Computed values

crystal, space group, case, theory, remark, result, expt.
SrMg3, R-3m, -, r2SCAN, -, colour CIELAB (L*) 87; colour CIELAB (a*) 2; colour CIELAB (b*) -1; colour CIELAB (C*) 3, -
LiSnVO4, No. 74, -, r2SCAN+U+rVV10, -, formation energy -2.23 eV per atom, -
ZrAgAu, No. 44, -, r2SCAN, -, mean Bader basin volume (Zr) 14.5 Å³; mean Bader basin volume (Ag) 18.9 Å³; mean Bader basin volume (Au) 22.6 Å³, -
Ba2SnGe, No. 38, "biaxial ε∥ = +1.5%, (001) plane", r2SCAN+SOC, -, density of states within about 0.2 eV of the Fermi level 0.284 states/eV per atom; mean Fermi velocity 3.165 10⁵ m/s, -
Sr3Ir3Ga8, No. 71, -, r2SCAN, -, interband ε2 (3 eV) 12; interband ε2 (5 eV) 6.9, -
Rb6Sn5I6F10, No. 12, -, r2SCAN+rVV10, -, elastic constant (C46) 0.0 GPa, -
P21/c Ba2Bi2O5(100) on P-3m1 CaZn2As2(10-11), -, -, r2SCAN+rVV10 with HSE06 band edges, -, valence offset (film less substrate) -1.95 eV; conduction offset (film less substrate) -0.43 eV, -
WFe4Ru, No. 216, -, r2SCAN, -, mean Bader basin volume (W) 15.7 Å³; mean Bader basin volume (Fe) 10.8 Å³; mean Bader basin volume (Ru) 16.4 Å³, -
Y2CF2, No. 164, 300 K, r2SCAN, -, lattice thermal conductivity 7.6 W/(m K); isotopically pure lattice thermal conductivity 7.6 W/(m K); lattice thermal conductivity in 100 nm grains 5.5 W/(m K); lattice thermal diffusivity 3.2 mm²/s; isochoric heat capacity 2.41 MJ/(m³ K); heat capacity weighted anharmonic linewidth percent of frequency 2.2, -
HfTi3Co2Au2, No. 8, external pressure of 5 GPa, WC, -, density of states within about 0.4 eV of the Fermi level 0.850 states/eV per atom, -
ErNiGa4, No. 63, -, r2SCAN, -, elastic constant (C11) 175 GPa; elastic constant (C12) 51.9 GPa; elastic constant (C13) 85.8 GPa; elastic constant (C22) 194 GPa; elastic constant (C23) 61.0 GPa; elastic constant (C33) 149 GPa, -
NbWMn4, P-3m1, +1% biaxial strain in the (0001) plane, r2SCAN, -, volume 12.7 Å³ per atom, -
pyrite IrO2, -, -, PBEsol, -, density of states within about 0.4 eV of the Fermi level 0.615 states/eV per atom, -
RbLiBr2, No. 71, -1.5% [100] uniaxial strain, MACE-MPA-0 (machine-learned potential), -, volume 33.0 Å³ per atom, unstrained RbLiBr2 (Cmcm): volume 31.56 Å³/atom (diffraction)
Na2NiO2, P-3m1, -, CHGNet 0.3.0 (machine-learned potential), doubtful: it relaxed to a cell whose proportions differ from the given one's by over 8%, lowest optical phonon at the zone centre (negative if imaginary) 143.6 cm⁻¹, -
spodiosite-type Ca2(PO4)Cl, -, conduction-band electrons, HSE06+SOC, -, Seebeck coefficient at 600 K (doping 1e+18 per cm³) -496 μV/K; Seebeck coefficient at 600 K (doping 1e+19 per cm³) -300 μV/K; Seebeck coefficient at 600 K (doping 1e+20 per cm³) -127 μV/K, -
Rb2NaPuO4, P2/m, -, r2SCAN, -, energy above hull 0.0 meV/atom; cohesive energy 4.46 eV/atom; density 6.12 g/cm³; formation energy with spin-orbit coupling -2.350 eV/atom, -
Zr2WS2Se4, No. 156, -, rev-vdW-DF2, -, volume 22.4 Å³ per atom, -
Cs3ScCl6, No. 15, -, r2SCAN+rVV10, -, mean Bader basin volume (Cs) 37.6 Å³; mean Bader basin volume (Sc) 9.6 Å³; mean Bader basin volume (Cl) 33.4 Å³, -
SrNb2Se6, No. 162, -, HSE06, -, calculated band gap 1.22 eV, -
ZnCrO4, No. 12, -, r2SCAN, -, electron density of states mass 5.2 m_e; effective density of conduction states at 300 K 2.9e+20 per cm³; distance to the next conduction band 0.11 eV; hole mass 4.2 m_e; hole density of states mass 5.9 m_e; effective density of valence states at 300 K 3.6e+20 per cm³, -
YMgPt2Ga2, No. 164, -, r2SCAN, -, bulk modulus 113 GPa, -
Pd3Pt4Cu, No. 12, -, r2SCAN, -, elastic constant (C44) 103 GPa; elastic constant (C55) 55.8 GPa; elastic constant (C66) 84.8 GPa; elastic constant (C15) -6.7 GPa; elastic constant (C25) -11.2 GPa; elastic constant (C35) 11.3 GPa, -
Pb4TeBr6, No. 8, -, r2SCAN+rVV10, -, energy above hull 27 meV/atom; cohesive energy 3.09 eV/atom; density 6.95 g/cm³; formation energy with spin-orbit coupling -0.833 eV/atom, -